DFT results

1. Tl3Ba2UTe6 in C2/m: r2SCAN+rVV10 density of states effective mass for electrons 8.1 m₀, electron effective density of states (Nc) at room temperature 5.8e+20 cm^-3, energy distance to the next-lowest conduction band with the same spin orientation 0.01 eV, hole effective mass 1.1 m₀, valence-band density-of-states effective mass 1.5 m₀, N_V (300 K) 4.6e+19 cm^-3
2. CaBiO2I in I4mm: r²SCAN formation energy from the elements -2.03 eV atom⁻¹
3. (10-14) AgV(SO4)2 surface in R-3, O-terminated, with O and O beneath, from the bulk band edges: r2SCAN+U surface ionization energy 6.88 eV
4. TiZn3/4H-SiC(000-1) interface: r²SCAN specific interface energy γ_i 1.35 J/m2
5. GaCrTeO6 in P42nm: r2SCAN+U and HSE06 maximum TSM electromechanical coupling k² 0.0 %, maximum effective transverse piezoelectric coefficient e_31,f 0.06 C/m2, maximum harvesting FOM (e_31,f)²/(ε_0ε_r) 0.03 GPa
6. MnGeO4 in Cmmm: r2SCAN+U avg. spin mag. moment per Mn (own + induced) 3 Bohr magnetons
7. Cu2CdGeSSe3 in Cm, at 4 GPa: GGA-PBEsol lowest zone-center optical phonon frequency (negative if imaginary) 36.20 1/cm
8. trigonal BaSi2 in P-3m1: r²SCAN Drude plasma frequency 3.5 eV, rms Fermi velocity √⟨v_F²⟩ 0.64 ×10⁶ m/s, DOS at E_F summed over both spin channels 0.28 per eV per atom, electron–phonon mass-enhancement parameter λ 0.35, transport e-ph coupling strength (λ_tr) 0.35, λ_tr-weighted median phonon energy 22 meV
9. Ge2Te in Pmma: r2SCAN+rVV10 formation energy from the elements 0.00 eV atom⁻¹
10. Dy2Co(SO4)2(TeO3)2 in P-1: r2SCAN+U electric field gradient V_zz at S 1.81 ×10²¹ V/m², EFG asymmetry parameter η at the S site 0.65, size of the S NMR quadrupolar coupling C_Q 3.05 MHz, highest S NQR frequency 1.63 MHz
11. SnCd3Te4 in I-42m: DFT-LDA (remark: without LO-TO splitting) maximum zone-center phonon frequency (no LO-TO splitting) 155 1/cm
12. Sr3AuIn in C2/m: r²SCAN hyperbolic window width 0.00 eV, ⟨ε_2^inter⟩ (800–2500 nm) 34
13. ZnBeS2 in Pna21, substitutional phosphorus on the sulfur site (PS): the study of a defect (r2SCAN, along one configuration coordinate) room-temperature spectral width of the acceptor emission 0.41 eV, defect electron-phonon coupling strength (Huang-Rhys S) 10.0
14. CsNb4Br11 in Pmma, hydrogen interstitial (H_{i}): r2SCAN+rVV10 with HSE06 band edges transition level ε(0/+) measured from the VBM 0.18 eV, transition level ε(0/+) measured down from the CBM 0.92 eV
15. LaThN2I in P21/m: r²SCAN formation energy from the elements -1.95 eV atom⁻¹
16. CdI2/BiBrTe vdW heterojunction: r2SCAN+rVV10 adhesion energy 10.11 meV Å⁻², interlayer distance d 3.786 Å, interface dipole barrier -0.053 eV
17. Ba2NiPo3O12 in R-3m: r²SCAN 5p-projected electron count per Ba site in the occupied bands 6.0, band center ε_5p − E_F of occupied Ba states -12.80 eV, 3d-projected electron count per Ni site in the occupied bands 8.0, band center ε_3d − E_F of occupied Ni states -2.64 eV, 6p-projected electron count per Po site in the occupied bands 1.4, band center ε_6p − E_F of occupied Po states -5.98 eV
18. MgIn2(BO3)2 in P-1: r²SCAN root-mean-square displacement of magnesium atoms along a at 298 K 0.083 Å, r.m.s. amplitude of vibration of magnesium parallel to the b axis at 298 K 0.080 Å, u_rms of Mg along c at 298 K 0.087 Å, root-mean-square displacement of indium atoms along a at 298 K 0.083 Å, r.m.s. amplitude of vibration of indium parallel to the b axis at 298 K 0.087 Å, u_rms of In along c at 298 K 0.104 Å
19. KFeO2 in Pbca: r2SCAN+D4 formation energy from the elements -1.82 eV atom⁻¹ [experiment: formation enthalpy = -691 kJ/mol, or -1.79 eV/atom (298 K, thermochemical tables)]
20. LaScIrO6 in P-31c: r²SCAN 5d-projected electron count per Ir site in the occupied bands 6.0, barycentre of the filled part of the Ir 5d band referenced to the valence band edge E_v -5.09 eV, 2p-projected electron count per O site in the occupied bands 4.8, barycentre of the filled part of the O 2p band referenced to the valence band edge E_v -2.79 eV
21. Cs2RbFeCl6 in Fm-3m: r2SCAN+U+rVV10 shifted to the HSE06 gap direct optical absorption onset E_onset at 10 μm⁻¹ 3.75 eV, absorption coefficient at 589 nm from direct transitions 0.00 per μm, ideal solar cell efficiency η (thickness L = 0.5 μm, direct absorption) 1.1 %
22. orthorhombic CrVO4, temperature: 300, grain: 50: Boltzmann equation in PET-OMat, on a structure that the potential relaxed and DFT didn't (remark: without scattering by spins) direction-averaged lattice thermal conductivity at room temperature from the phonon BTE with a machine-learning interatomic potential 22.41 W m⁻¹ K⁻¹, maximum directional lattice thermal conductivity κ_lat at room temperature (BTE with MLIP force constants) 24.12 W m⁻¹ K⁻¹, lattice contribution to the thermal conductivity at room temperature, minimized over direction (Boltzmann equation, ML interatomic potential) 20.43 W m⁻¹ K⁻¹, lattice thermal conductivity anisotropy ratio κ_max/κ_min at room temperature (BTE, machine-learned potential) 1.18, average isotopically pure lattice thermal conductivity at room temperature (BTE, machine-learning potential) 22.52 W m⁻¹ K⁻¹, MLIP lattice thermal conductivity in the a direction at room temperature from the phonon BTE 24.12 W m⁻¹ K⁻¹
23. (103) Cu2FeAlTe4 surface in P-4m2: r²SCAN (remark: may be polar) γ_surf 0.34 J/m2
24. GdPuO4 in I41/amd: r2SCAN shifted to the HSE06 gap static refractive index n(0) 2.53, ε_inf 6.39, refractive index at 589 nm 3.08, double refraction at long wavelengths 0.106, double refraction for 589 nm light 0.572, direct optical absorption onset E_onset at 1 μm⁻¹ 2.02 eV